GGA-PBE predicts that cadmium indate (space group Fd-3m, #227) (keeping the ZnIn2O4 lattice) has a calculated band gap of 1.3 eV. r2SCAN+rVV10 predicts that zinc orthotellurate (space group R3, #146) has a density-of-states mass of the electrons of 0.26 mₑ, an electron mass in the lightest direction of 0.27 mₑ, an electron mass in the heaviest direction of 0.27 mₑ, an electrons' distance to the next band at their edge of 4.42 eV, a density-of-states mass of the holes of 6.19 mₑ and a hole mass in the lightest direction of 2.74 mₑ. GGA-PBEsol predicts that palladium ditelluride (space group P-3m1, #164) has an elastic constant C13 of 48.35 GPa, an elastic constant C33 of 82.90 GPa, an elastic constant C44 of 32.57 GPa, a Poisson's ratio (Hill average) of 0.306, a longitudinal speed of sound in a polycrystal of 3.634 km/s and a transverse speed of sound in a polycrystal of 1.920 km/s. r2SCAN+rVV10 gives AlAu2Na (space group P6_3/mmc, #194) a volume of 19 Å³/atom. HSE predicts that BaZn2ThO5 (space group P4/mmm) has a calculated band gap of 3.0 eV. When Cr2O3 (corundum, R-3c) is measured, the ordered moment is 2.76 μB (for Cr). r2SCAN+U gives Cr2O3 (space group C2/m) a largest atomic moment of 2.32 μB, a magnetisation of 0.00 T and a lead of parallel spins over the best other order of -46 meV per magnetic atom. r2SCAN+U predicts that MgO6Pa2 (space group Immm, #71) has a density of 8.72 g/cm³. r2SCAN+U+rVV10 gives Cl3LiTi (space group C222, #21) a volume of 21 Å³/atom. GGA-PBEsol predicts that Ba2BeN2 (space group I4/mmm, #139) has an energy of formation of -0.8 eV/atom. r²SCAN gives CaEr6Po2Rh2 (space group Imm2, #44) a volume of 27 Å³/atom. As measured, InN (P63mc) at ambient pressure has a density of 6.81 g/cm³ (298 K). As measured, InN (wurtzite, P63mc) at ambient pressure has a = 3.545, c = 5.703 Å. GGA-PBEsol predicts that wurtzite indium nitride (space group P6_3mc, #186) (external pressure of 4.5 GPa) has a lattice constant a of 3.496 Å, a lattice constant c of 5.642 Å, a density of 7.164 g/cm³, a mean distance to the nearest neighbour of 2.131 Å, a shortest distance from In to its first shell of neighbours of 2.131 Å and a longest distance from In to its first shell of neighbours of 2.139 Å. HSE gives PbAl2S4 (space group Cccm) a calculated least direct gap of 3.49 eV. r2SCAN+rVV10 gives AgS2Sm (space group R-3m, #166) an energy of formation of -1.5 eV/atom. r2SCAN+rVV10 gives Cd2CsF6K (space group Pmc2_1, #26) a volume of 17 Å³/atom. SevenNet-0 (machine-learned potential) predicts that B2 YZn (space group Pm-3m) (+2% biaxial strain in the (001) plane, other dimensions held) has an energy relative to the unstrained cell of 7.466 meV/atom and a mean in-plane stress, positive in tension of 2.503 GPa. anisotropic Eliashberg theory in PBEsol gives Al2H2Sr (space group P-3m1, #164) a superconducting temperature by anisotropic Eliashberg theory of 0.0 K. Experiment gives OsO2 (tetragonal, P42/mnm) a density of 11.37 g/cm³ (294 K). GGA-PBEsol gives OsO2 (space group C2/m) a density of 11.92 g/cm³ and a states at Fermi level of 0.57 per eV per atom. PBE+D3(BJ) predicts that a neutral Se vacancy (V_Se) (site 2 of 4) in Ga3InSe4 (space group P3m1, #156) (32-atom simulation cell) has a mean outward shift of the defect site's first shell of neighbours of -0.169 Å and a largest shift of a host atom of 0.171 Å. r2SCAN+rVV10 gives α-PbO (space group P4/nmm) an exfoliation energy of 22.2 meV/Å², a depth of a free layer's highest filled level below the vacuum's of 4.97 eV, a net moment of a free layer of 0 μB per nm², a calculated excess of a free layer's least direct gap over its band gap of 0.00 eV and a calculated excess of a free layer's band gap over the crystal's of 1.75 eV. r²SCAN gives AgInSn (space group Fmmm, #69) an energy of formation of 0.0 eV/atom. r2SCAN+rVV10 predicts that RuPo2 (space group P21/m) has a shear modulus of 23 GPa and a Young's modulus of 60 GPa. Experiment gives CuDyS2 (Pnma) a volume of 20.95 Å³/atom (diffraction). rev-vdW-DF2 predicts that CuDyS2 (space group R-3m, #166) has a volume of 19 Å³/atom. r²SCAN predicts that HgIn (space group R-3m) has a density of 10.16 g/cm³, a cohesive energy of 1.45 eV/atom and a states at Fermi level of 0.43 per eV per atom. r²SCAN predicts that Ge3Si (space group P-4m2) (-3% biaxial strain in the (001) plane) has a lattice constant a of 3.849 Å, a lattice constant c of 5.719 Å, a density of 4.821 g/cm³, a mean distance to the nearest neighbour of 2.388 Å, a shortest distance from Ge to its first shell of neighbours of 2.378 Å and a longest distance from Ge to its first shell of neighbours of 2.417 Å.